formula  symmetry  system  method  remark  result  expt.
tellurium disulfide  P-3m1  -  r2SCAN+rVV10  -  mean atomic volume 25 Å³/atom  -
Ge2H12B2N2  P2_1/c  under 3 GPa pressure  MS-PBEl  -  CBM effective mass 0.59 m0  -
Rb2UBr6  P2_1/c  -  r2SCAN+U  -  DOS-weighted average of E − E_VBM over occupied Br 4p states -1.80 eV  -
CeNp3O8  Cmmm  -  r2SCAN+U  -  size of the spin moment per neptunium atom with spin-orbit interaction included 2.54 Bohr magnetons; net spin magnetisation including spin-orbit coupling 8.61 μB per formula unit  -
YGaSe2  R-3m  -  PBEsol  -  VRH shear modulus G 29.10 GPa; polycrystalline Young's modulus (Hill) 71.20 GPa; C11 80.02 GPa; C12 19.36 GPa; C13 28.08 GPa; C33 75.17 GPa  -
Ti3SBr7  P3m1  -  r2SCAN+U+rVV10 shifted to the HSE06 gap  -  calculated absorption onset energy minus bandgap 0.26 eV; direct optical absorption onset E_onset at 10 μm⁻¹ 2.44 eV; direct absorption coefficient at 589 nm 0.00 per μm; theoretical maximum power conversion efficiency of a 0.5 μm thick solar cell from direct absorption 14.1 %  -
Na2Ge3P3  C2/m  substitutional Se on the P site, 4i site, fractional coordinates 0.25, 0, 0.8, growth regime where this defect forms most readily  r2SCAN with HSE06 band edges  further charges may be stable  formation energy ΔE_f with the Fermi level at the center of the bandgap 1.13 eV  -
RhAsSe  P2_13  gap: G0W0, wavelength: 365, period: 100, width: 30, height: 150  r2SCAN+rVV10 with the gap of G0W0@r2SCAN, with independent particles  -  n_film(365 nm) 3.90; k_film(365 nm) 2.97  -
P2H  C2/m  -  HSE06  -  calculated E_g 2.3 eV  -
BaSr2CoO5  I4/mcm  -  HSE06  -  optical dielectric constant 4.29; n 2.07; refractive index anisotropy (Δn) 0.143; sub-bandgap reflectance 0.122; electronic polarisability 17.3 Å³ per formula unit  -
Y4CO2N  I4/mmm  -  r²SCAN  -  ρλ product along the least favorable axis 24.4 ×10⁻¹⁶ Ω m²  -
LuScB2O6  R-3  -  PBEsol  -  mean atomic volume 11 Å³/atom  -
LiIn2GeBr5  Cmc2_1  -  r2SCAN+rVV10  -  magnitude of e²qQ/h at the Ge site 15.2 MHz; highest nuclear quadrupole resonance frequency of germanium 2.51 MHz  -
RuPSe  P21/c  Ru vacancy  HSE06  further charges may be stable  trap level E_t − E_v (+/0) 0.27 eV; trap depth E_c − E_t (+/0) 0.55 eV; trap level E_t − E_v (0/−) 0.55 eV; trap depth E_c − E_t (0/−) 0.26 eV; trap level E_t − E_v (−/2−) 0.62 eV; trap depth E_c − E_t (−/2−) 0.20 eV  -
Ca2InIO6  R3  -  PBEsol  -  C33 92.86 GPa; C44 29.74 GPa; Poisson's ratio ν_H in the Hill approximation 0.329; aggregate compressional wave velocity V_P 5.068 km s⁻¹; transverse elastic wave velocity in the polycrystal 2.561 km s⁻¹; Debye temperature derived from elastic moduli 345.1 K  -
CaCrP2O7  P-1  -  r2SCAN+U  -  mean atomic volume 12 Å³/atom  volume 11.85 Å³/atom (diffraction)
Al3InAsBi3  Pmm2  -  r²SCAN  -  formation energy from the elements -0.1 eV atom⁻¹  -
Co2AsTe2  P6_3/mmc  (0001) face, spin polarisation off  r2SCAN+rVV10  -  specific surface energy 0.2 J/m2  -
TaRhCu4  F-43m  -  r²SCAN  -  volumetric mass density 11.85 g/cm3; mean nearest-neighbour (NN) spacing 2.503 Å; cell parameter a 6.707 Å; average distance from the Rh site to its 16 nearest neighbors 2.811 Å  -
Ba2PtZrO6  Fm-3m  -  r²SCAN  -  mean atomic volume 14 Å³/atom  -
Zr2CoAs4  P-4m2  -  PBEsol  -  C33 176.2 GPa; C44 61.85 GPa; Poisson's ratio ν_H in the Hill approximation 0.334; aggregate compressional wave velocity V_P 5.176 km s⁻¹; transverse elastic wave velocity in the polycrystal 2.584 km s⁻¹; Debye temperature derived from elastic moduli 332.6 K  -
dititanium trioxide  Pbca  -  r2SCAN+U  -  volumetric mass density 4.50 g/cm3  Ti2O3 (corundum, R-3c): density 4.49 g/cm³
HfPd9Bi2  P4/mmm  -  r²SCAN  -  CIELAB lightness L* 82; CIELAB a* -1; b* (CIELAB color) 3; chroma (C*_ab) 3  -
Na5CoO2Se  P4/mmm  -  r²SCAN  -  shortest Co–O distance 1.74 Å; shortest Na–O distance 2.28 Å; shortest Na–Se distance 3.09 Å  -
barium trisulfide  P-42_1m  electrons in the conduction band  HSE06 with spin–orbit coupling  -  Seebeck coefficient (1e+18 cm⁻³ doping, 900 K) -661 μV/K; Seebeck coefficient (1e+19 cm⁻³ doping, 900 K) -463 μV/K; Seebeck coefficient (1e+20 cm⁻³ doping, 900 K) -271 μV/K; Seebeck coefficient (1e+21 cm⁻³ doping, 900 K) -117 μV/K  -
thallium hexachlorostannate  Fm-3m  -  HSE06  -  calculated E_g 3.6 eV  -
Fe4ZnGa3  R-3m  -  HSE06  doubtful: the run may have ended in a false, metastable or unconverged electronic or spin state  net magnetic moment μ 1.2 μB per atom  -
NiGeO3  Pnma  -  r2SCAN+U  -  net magnetic moment μ 0.0 μB per atom  -
6R-tantalum disulphide  R3m  -  r2SCAN+rVV10  -  bulk modulus B 52 GPa  -
LiNdTi2O6  Pmc2_1  -  r²SCAN  signs depend on the cell's orientation  electronic term of the EO tensor element r33 -3.02 pm/V; electronic term of the EO tensor element r51 -1.21 pm/V; electronic term of the EO tensor element r13 -1.14 pm/V; electronic term of the EO tensor element r23 -0.09 pm/V; electronic term of the EO tensor element r42 -0.10 pm/V  -
B4PAs2Sb  Pmm2  -  LDA  -  lowest optical-branch frequency at the BZ center (negative for an imaginary mode) 136.8 cm⁻¹  -
CrPd6Au5  P2/m  -  r²SCAN  -  N(E_F) including spin-orbit coupling 0.75 per eV per atom  -